{"formula": "Bi24ScGa7O48", "sg": "Cm", "xc": "r2SCANh", "total magnetic moment per atom [μB/atom]": 0.00}
{"formula": "NaCeMgCl6", "sg": "P-31c, #163", "xc": "r2SCAN+U", "total magnetic moment per atom [μB/atom]": 0.11}
{"formula": "Ca2Tb2Se5", "sg": "P-3m1, #164", "xc": "r2SCAN+rVV10", "remark": "4f moments left out", "total magnetic moment per atom [μB/atom]": 0.00}
{"formula": "Pd5InAl2", "sg": "Cmmm, #65", "xc": "r2SCAN meta-GGA", "total magnetic moment per atom [μB/atom]": 0.00}
{"formula": "NaCdAs", "sg": "P-62m, #189", "xc": "r2SCAN meta-GGA", "total magnetic moment per atom [μB/atom]": 0.00}
{"formula": "SrAl4O7", "sg": "P63/m", "xc": "r2SCAN meta-GGA", "total magnetic moment per atom [μB/atom]": 0.00}
{"formula": "RhVSe4", "sg": "Pmn21", "xc": "r2SCAN+rVV10", "total magnetic moment per atom [μB/atom]": 0.00}
{"formula": "monoclinic Pr2Ti2O7", "xc": "HSE06 hybrid DFT", "remark": "4f moments left out", "total magnetic moment per atom [μB/atom]": 0.00}
{"formula": "TiMnRuIr", "sg": "F-43m, #216", "xc": "r2SCAN meta-GGA", "total magnetic moment per atom [μB/atom]": 0.00}
{"formula": "CaCo2O4", "sg": "Cmcm", "xc": "r2SCAN+U", "total magnetic moment per atom [μB/atom]": 0.00}
{"formula": "FePt6Ni", "sg": "P4/mmm, #123", "case": "(001) biaxial strain, ε = +4.5%", "xc": "optB88-vdW", "total magnetic moment per atom [μB/atom]": 0.14}
{"formula": "Ti2Ni3Ir3", "sg": "Pmmm, #47", "xc": "r2SCAN meta-GGA", "total magnetic moment per atom [μB/atom]": 0.11}
{"formula": "Ca3Co2O7", "sg": "Cmc21", "xc": "r2SCAN meta-GGA", "total magnetic moment per atom [μB/atom]": 0.00}
{"formula": "Li2Ag3PuO6", "sg": "C2/m, #12", "xc": "r2SCAN+U", "total magnetic moment per atom [μB/atom]": 0.08}
{"formula": "GdNi4Si", "sg": "Cmmm, #65", "experiment": "saturation moment per atom = 1.2 μB (powder, 5 K, magnetisation in 50 kOe)", "xc": "r2SCAN meta-GGA", "total magnetic moment per atom [μB/atom]": 1.18}
{"formula": "LaZnPO", "sg": "P4/nmm, #129", "xc": "HSE06 hybrid DFT", "total magnetic moment per atom [μB/atom]": 0.00}